Computed values

When monoclinic La$_3$Au$_2$Sn$_4$ [C2/m] is calculated with r²SCAN, the elastic constant (C11) is 110 GPa, the elastic constant (C12) is 41.9 GPa, the elastic constant (C13) is 35.9 GPa, the elastic constant (C22) is 126 GPa, the elastic constant (C23) is 68.1 GPa and the elastic constant (C33) is 105 GPa.
We ran PBEsol+DMFT on cubic NaBaCoH$_6$ [F$\bar{4}$3m] (sheared by +2.25% between the [110] and [001] axes) and found that its largest lasting moment of a d shell in the paramagnet is 0.000 μB and its largest instantaneous moment of a d shell is 1.187 μB.
When trigonal Ca(OH)$_2$(0001) on cubic Fe(111) is calculated with r2SCAN+rVV10 (remark: this method missed its lab check), the static permittivity of the film along the normal is 4.31.
When YBiO4 [P21/c] is calculated with r²SCAN, the hole mass (along b) is 2.5 m_e, the hole mass (at 8° from the normal to the ab plane) is 7.3 m_e and the hole mass (at 8° from a) is 16 m_e.
We ran HSE06 + spin-orbit coupling on the AlAs/Al$_x$Ga$_{1-x}$As (x = 0.75) heterojunction grown on GaAs(001) and found that its electron barrier from the first layer into the second is 0.142 eV, its hole barrier from the first layer into the second is -0.152 eV, its computed first layer's gap is 1.971 eV and its computed second layer's gap is 1.961 eV.
We ran PBEsol on the (0001) facet of D019 Co$_3$Pt [P6$_3$/mmc] (6.1 Å thick film) and found that its net moment is 1.48 μB per atom.
We ran r²SCAN on hexagonal SrCuAu [P$\bar{6}$m2] and found that its states at the Fermi level per eV per atom of its element (Sr 4d) is 0.37, its states at the Fermi level per eV per atom of its element (Cu 3d) is 0.065 and its states at the Fermi level per eV per atom of its element (Au 5d) is 0.047.
When orthorhombic Sr2ScGaSe5 [Cmc21] is calculated with r2SCAN+rVV10 and r2SCAN, the electron Frohlich coupling is 1.21, the electron polaron binding is 30 meV, the electron polaron mass is 0.37 m_e, the hole Frohlich coupling is 2.00 and the hole polaron binding is 51 meV.
We ran r2SCAN+U on tetragonal Fr$_2$MoF$_6$ [I4/mmm] and found that its sizes of spin moments (with spin-orbit coupling, Mo) is 1.09 μB and its net spin moment (with spin-orbit coupling) is 2.00 μB per formula unit.
We ran r²SCAN on monoclinic Li$_3$LaCe$_2$S$_6$ [C2/m] and found that its energy above hull is 48 meV/atom, its cohesive energy is 4.92 eV/atom and its density is 3.83 g/cm³.
When α-sodium metavanadate is calculated with HSE06, the computed least direct gap is 4.90 eV and the computed band gap with spin-orbit coupling is 4.87 eV. Experimentally, NaVO3 (C2/c) has a band gap of 3.1 eV (powder, 295 K, diffuse reflectance).
We ran r2SCAN+U on rhombohedral TlCeIn$_2$Cl$_6$ [R3] and found that its electron density of states mass is 37 m_e, its effective density of conduction states at 300 K is 5.5e+21 per cm³, its distance to the next conduction band of its spin is 0.00 eV, its distance to the conduction bottom of the other spin is 0.78 eV, its hole density of states mass is 20 m_e and its effective density of valence states at 300 K is 2.3e+21 per cm³.
We ran r2SCAN+rVV10 with HSE06 band edges on Nd incorporated on the Cu sublattice in I-copper tungsten sulfide [I$\bar{4}$2m] (remark: further charges may be stable; 4f levels left out) and found that its transition level above valence band (+2/+1) is 1.07 eV, its transition level below conduction band (+2/+1) is 1.26 eV, its transition level above valence band (+1/0) is 1.92 eV and its transition level below conduction band (+1/0) is 0.41 eV.
When cubic Ti$_7$Te [Fm$\bar{3}$m] (at 9 gigapascals) is calculated with r²SCAN, the lattice constant a is 8.052 Å, the density is 5.886 g/cm³, the mean distance to the nearest neighbour is 2.847 Å, the shortest distance from Te to its first shell of neighbours is 2.847 Å, the longest distance from Te to its first shell of neighbours is 2.847 Å and the change in volume is -6.542 %.
We ran Boltzmann equation in the hybrid HSE06+D3 on Bi2O2(C4O4) [C2/m] and found that its ratio of the best direction's lattice thermal conductivity to the worst's at 300 K by the Boltzmann equation in HSE06 is 4.56, its share of the lattice thermal conductivity that is tunnelling between modes in HSE06 at 300 K is 11.36 %, its mean width of the phonons, as a share of their frequency, in HSE06 at 300 K is 5.3 %, its lattice thermal conductivity in its worst direction at 300 K by the Boltzmann equation in HSE06 is 0.81 W/(m K) and its mean lattice thermal conductivity at 300 K by the Boltzmann equation in HSE06 is 2.39 W/(m K).
We ran r2SCAN+rVV10 on KH2SI [Pmma] and found that its mean Bader charge (K) is 0.84 e, its mean Bader charge (H) is 0.04 e, its mean Bader charge (S) is -0.16 e and its mean Bader charge (I) is -0.77 e.